Compound  Symmetry  System  Functional  Volume [Å³/atom]  expt.
Ba2Zn2As2O  I4/mmm, no. 139  -  MACE-MPA-0 (machine-learned potential)  23.6  -
YSb2  Pnma  -  r2SCAN+rVV10  27.3  -
NiAu2As2  P-1, no. 2  -  r2SCAN+rVV10  16.7  -
ThSi3O8  C2/m  -  r2SCAN  11.3  -
Bi2MnTiO6  Pm, no. 6  -  r2SCAN+U  14.5  -
Tb2Ni3Si5  Ibam, no. 72  -  r2SCAN  14.9  -
S  C2221, no. 20  biaxially strained by +1.5% in the (001) plane  r2SCAN+D3(BJ)  25.4  unstrained S (Fddd): volume 25.52 Å³/atom (diffraction)
K2AgU2Se6  C2/m, no. 12  -  r2SCAN+rVV10  30.4  -
La3PtAg  P-1  -  r2SCAN  29.3  -
ordered PbTe0.75Se0.25  Pm-3m, no. 221  -  HSE06  33.4  -
3R-WS2  R3m  -  PET-OMat-S+D3(BJ) (machine-learned potential)  17.6  volume 17.74 Å³/atom (diffraction)
Ca2HfZrSb4  P2/m, no. 10  -  PET-MAD-S 1.6 (machine-learned potential)  27.9  -